DFT results

IrB (Pm-3m) by PBE -> net moment 0.00 μB/atom
Hf₂CP (P3̄m1) by r2SCAN -> lowest optical phonon at the zone centre (negative if imaginary) 126.2 cm⁻¹
barium bismuth iodide Ba₂BiI (R3̄m) by r²SCAN+rVV10 -> density 5.50 g/cm³, energy above competing phases -15 meV/atom, cohesive energy 3.70 eV/atom
Cs₂AlBO₈H₈ (P4/n) by r2SCAN -> volume 11.9 Å³/atom
CrSbO₃ (R3c) by r²SCAN+rVV10 -> density 6.03 g/cm³, energy above competing phases 123 meV/atom, cohesive energy 4.86 eV/atom
ordered CoGe₀.₅Si₀.₅ (P2₁) by r2SCAN -> energy of formation -0.22 eV/atom
MgGeSe3 (R-3) by PBEsol -> energy of formation -0.52 eV/atom
InTiNbN4 (Ima2) by r2SCAN -> static permittivity 155.7
PtSiS (Pmn2₁) by HSE06 -> calculated band gap 1.07 eV
BaZn(CO3)F2 (P63/m) by r2SCAN -> density 4.99 g/cm³, cohesive energy 5.25 eV/atom
In (I4/mmm), +1.5% biaxial strain in the (110) plane by r2SCAN -> electron-phonon coupling constant λ 1.105, electrons' mean free path at 300 K 8.001 nm; vs observed: unstrained In (fct, I4/mmm): electron–phonon coupling constant 0.834 (tunnelling spectroscopy)
Ta₃W₂ intermetallic (I4/mmm) by PBEsol -> net moment 0.00 μB/atom
Pd7Be (R3) by PBEsol -> lowest plasma frequency of any direction 2.01 eV, highest plasma frequency of any direction 2.03 eV, root-mean-square Fermi velocity 1.22 10⁵ m/s, resistivity times mean free path 17.5 10⁻¹⁶ Ω m², resistivity times mean free path, along the best axis 16.4 10⁻¹⁶ Ω m², resistivity times mean free path, along the worst axis 18.1 10⁻¹⁶ Ω m²
TlGeI2Br (Pc) by r²SCAN+rVV10 -> volume 37.2 Å³/atom
β-Si3N4 (P63/m), started as P63/m by LDA -> calculated band gap 4.18 eV; vs observed: Si3N4 (amorphous): band gap 5.0 eV (approximate value)
phenakite-type lithium tetrafluoroberyllate by HSE06 -> net moment 0.00 μB/atom
zirconium tin sulfide Zr₃SnS₈ (P3̄m1), 2D form, 3-layer by PBE+D3(BJ) -> cleavage energy 0.41 J/m2
scandium copper sulfide ScCuS₂ (P3m1), [0001] axis strained uniaxially by +0.8% by PBEsol -> volume 17.6 Å³/atom; vs observed: unstrained ScCuS2 (P3m1): volume 18.40 Å³/atom (diffraction)
Mn2TiSn (Fm-3m) by r²SCAN+rVV10 -> density 7.18 g/cm³, energy above competing phases -43 meV/atom, cohesive energy 4.08 eV/atom, states at Fermi level 0.62 per eV per atom
ordered Hf₁.₅Ti₁.₅N₂O₃ (Cm), ε_biax = -1.2% in the (001) plane by r2SCAN -> hole mass (harmonic mean over directions) 1.483 m_e, mean in-plane stress, positive in tension -5.247 GPa
Zn₄SeO₃ (P4̄3m) by PET-OMAD-S (machine-learned potential) -> volume 13.9 Å³/atom
tungsten sulfide WS₄ (C2) by r²SCAN+D4 -> mean electron mass 0.45 m_e
α-elemental boron (R3̄m), 7.5 GPa by PBEsol -> lattice constant a 4.819 Å, lattice constant c 12.37 Å, density 2.598 g/cm³, mean distance to the nearest neighbour 1.706 Å, shortest distance from B to its first shell of neighbours 1.648 Å, longest distance from B to its first shell of neighbours 1.952 Å; vs observed: B (phase not stated) at ambient pressure: density 2.34 g/cm³ (at STP); B (α-rhombohedral, R-3m) at ambient pressure: a = 4.908, c = 12.567 Å (hexagonal axes)
hexagonal zinc(II) sulfide, 10 GPa by PET-OMAD-S (machine-learned potential) (remark: without LO-TO splitting) -> top optical phonon 397 cm-1; vs observed: ZnS (F-43m) at ambient pressure: highest zone-centre phonon 277 cm⁻¹ (Raman scattering at room temperature)